Calculated properties

formula & symmetry & case & measured & theory & remark & result \\
\hline
rock-salt strontium oxide & - & - & Poisson's ratio = 0.21 (cubic, 293 K, polycrystal average from single-crystal data), longitudinal speed of sound = 5.771 km/s (rock salt, single crystal, 298 K, Hill average from single-crystal constants, ultrasonic pulse), transverse speed of sound = 3.43 km/s (300 K, Hill average of single-crystal elastic constants), Debye temperature = 438.1 K (rock salt, 298 K, from elastic constants, Hill average of single-crystal elastic constants, ultrasonic pulse) & LDA & - & Poisson's ratio ν$_{H}$ in the Hill approximation 0.246; polycrystalline longitudinal sound velocity 6.000 km/s; transverse sound velocity v$_{t}$ of the polycrystalline aggregate 3.483 km/s; Debye temperature derived from elastic moduli 454.3 K \\
tetragonal ZnP$_{2}$ (001) covered by orthorhombic Cu$_{2}$GeTe$_{3}$ (010) & - & - & - & r²SCAN+rVV10 & - & shortest distance across the interface 2.24 Å; interface dipole (ID) 0.03 eV \\
Sc$_{3}$TiSn$_{2}$N$_{2}$ & #156 & - & - & rev-vdW-DF2 & - & calculated band gap E$_{g}$ 0.00 eV \\
beta-ditantalum nitride & - & 300 K & Ta2N (hexagonal, P63/mmc): thermal conductivity = 10.04 W/(m K) & r²SCAN & metallic, and in good metals electrons carry most of the heat; the lattice part leaves out scattering by electrons, so may be too high & κ$_{el}$ at 300 K from the Wiedemann–Franz relation 25 W m⁻¹ K⁻¹; κ$_{L}$ 37 W m⁻¹ K⁻¹; lattice thermal conductivity κ$_{l}$ in the absence of isotopic disorder 37 W m⁻¹ K⁻¹; lattice thermal conductivity of a polycrystal with 100 nm grains 19 W m⁻¹ K⁻¹; lattice thermal diffusivity 14 mm²/s; heat capacity at constant volume (C$_{v}$) 2.55 MJ/(m³ K); anharmonic phonon line width in % of frequency (heat-capacity-weighted average) 0.13 \\
AgCuF$_{6}$ & #148 & - & - & vdW-DF-C09 & doubtful: a missing or small moment may come from starting with too little spin, or none & magnetic moment per atom 0.00 μB per atom \\
Ca3Ir3Ge8 & C2/m & - & - & r²SCAN & - & Im ε$_{inter}$ at ħω = 3 eV 16; Im ε$_{inter}$ at ħω = 5 eV 10 \\
SrPtAu$_{11}$ & #12 & - & - & r²SCAN & - & Im ε$_{inter}$ at ħω = 0.5 eV 48; Im ε$_{inter}$ at ħω = 0.75 eV 42; Im ε$_{inter}$ at ħω = 1 eV 37; Im ε$_{inter}$ at ħω = 1.25 eV 31; Im ε$_{inter}$ at ħω = 1.5 eV 21; Im ε$_{inter}$ at ħω = 2 eV 14 \\
CoIr$_{2}$S$_{4}$ & #227 & - & - & HSE06 & - & calculated band gap E$_{g}$ 1.50 eV \\
KLaCdCl$_{6}$ & #163 & - & - & r²SCAN+rVV10 shifted to the HSE06 gap & - & refractive index for 589 nm light polarised normal to the c axis 1.73; refractive index at 589 nm for light polarized along c 1.70 \\
huntite-type gadolinium chromium borate & - & - & - & r²SCAN+U & - & magnetic moment per atom 0.80 μB per atom \\
vanadium disulfide (VS$_{2}$) & #136 & - & - & HSE12s & - & calculated band gap E$_{g}$ 0.00 eV \\
Ca2Ag2Si & Immm & - & - & r²SCAN & - & maximum ρλ over the transport axes 48.1 ×10⁻¹⁶ Ω m² \\
K3Cu2O4 & Cmcm & - & - & r²SCAN & - & EFG tensor eigenvalue V$_{zz}$ for O 8.75 ×10²¹ V/m²; quadrupole asymmetry parameter for oxygen 0.82; magnitude of C$_{Q}$(O) 5.42 MHz; maximum oxygen nuclear quadrupole resonance (NQR) frequency 1.48 MHz \\
K$_{3}$WCl$_{2}$F$_{6}$ & #164 & - & - & HSE06 & - & calculated smallest valence-to-conduction band separation at the same k-point 2.21 eV \\
W$_{2}$Ni$_{3}$Si Laves phase & - & - & - & r²SCAN & - & calculated band gap E$_{g}$ 0.00 eV \\
VOCl & Pmmn & (001) surface, ending in Cl over V & - & r²SCAN+U+rVV10 & - & specific surface energy 0.12 J/m2 \\
ordered BeZnTe$_{0.5}$S$_{1.5}$ & #8 & - & - & LDA+U & doubtful & hole effective mass m$_{h}$* harmonically averaged over directions 0.354 m_e \\
Cs3ZnSn4 & Pmmn & - & - & r²SCAN & - & maximum ρλ over the transport axes 515 ×10⁻¹⁶ Ω m² \\
ZnIn2Te3Se & P1 & F on Se's site & - & HSE06 & - & ε(+/-) − E$_{v}$ 1.03 eV; E$_{c}$ − ε(+/-) 0.61 eV \\
Ba$_{3}$Fe$_{2}$TiO$_{9}$ & #164 & - & - & r²SCAN+U & - & depth of the other spin channel's band edge below the valence band maximum 0.23 eV; energy separation between the spin-up and spin-down conduction band minima 0.71 eV \\
Na$_{5}$Co$_{2}$S$_{5}$ & #107 & - & - & HSE06 & - & calculated band gap E$_{g}$ 0.00 eV \\
BaCuTiS$_{3}$ & #63 & - & - & r²SCAN & - & second-order elastic constant C$_{11}$ 129 GPa; second-order elastic constant C$_{12}$ 46.1 GPa; second-order elastic constant C$_{13}$ 34.5 GPa; second-order elastic constant C$_{22}$ 106 GPa; second-order elastic constant C$_{23}$ 36.5 GPa; second-order elastic constant C$_{33}$ 148 GPa \\
Hf$_{2}$MoZn$_{2}$ & #65 & (100) facet, t$_{film}$ = 3.6 Å & - & PBEsol & - & specific surface energy 1.97 J/m2 \\
Sc$_{3}$Te$_{4}$ & #65 & - & - & r²SCAN+rVV10 & - & DOS at E$_{F}$ 0.34 per eV per atom \\
Rb$_{2}$ZnSiTe$_{4}$ & #121 & - & - & PBEsol & doubtful & ε(0) 10.0 \\
Zr$_{2}$MoGa & #123 & - & - & r²SCAN & - & optical absorption per unit volume of a small spherical particle in water between 400 and 700 nm 8.6 μm²/μm³; optical absorption per unit volume of a small spherical particle in water between 700 and 1350 nm 5.1 μm²/μm³ \\
DyNi12B6 & R-3m & - & - & r²SCAN & - & second-order elastic constant C$_{11}$ 358 GPa; second-order elastic constant C$_{12}$ 153 GPa; second-order elastic constant C$_{13}$ 140 GPa; second-order elastic constant C$_{33}$ 357 GPa; second-order elastic constant C$_{44}$ 112 GPa; second-order elastic constant C$_{14}$ -22.6 GPa \\
NiAs-type SnCu & #194 & biaxial ε$_{∥}$ = -2.4%, (10$\bar{1}$0) plane & - & PET-OMAD-S (machine-learned potential) & - & lowest zone-centre optic mode frequency (negative when imaginary) 120.1 cm⁻¹ \\
HfRu$_{6}$Ga$_{5}$ & #65 & - & - & r²SCAN & - & ⟨V$_{Bader}$⟩(Hf) 11.6 Å3; ⟨V$_{Bader}$⟩(Ru) 16.7 Å3; ⟨V$_{Bader}$⟩(Ga) 11.3 Å3 \\
Y$_{4}$C$_{5}$ & #55 & - & - & r²SCAN & has imaginary modes & most negative vibrational frequency of the lattice -145 cm⁻¹; frequency of the highest phonon mode 1475 cm⁻¹ \\
guanajuatite (bismuth selenide) & - & - & Bi2Se3 (rhombohedral tetradymite, R-3m): bulk modulus = 53 GPa (300 K, high-pressure powder XRD) & r²SCAN+D4 & - & compression modulus 28 GPa \\
Li$_{3}$SmDy$_{2}$S$_{6}$ & #12 & - & - & r²SCAN & 4f levels left out & hull distance 1 meV per atom; density ρ 4.60 g/cm³ \\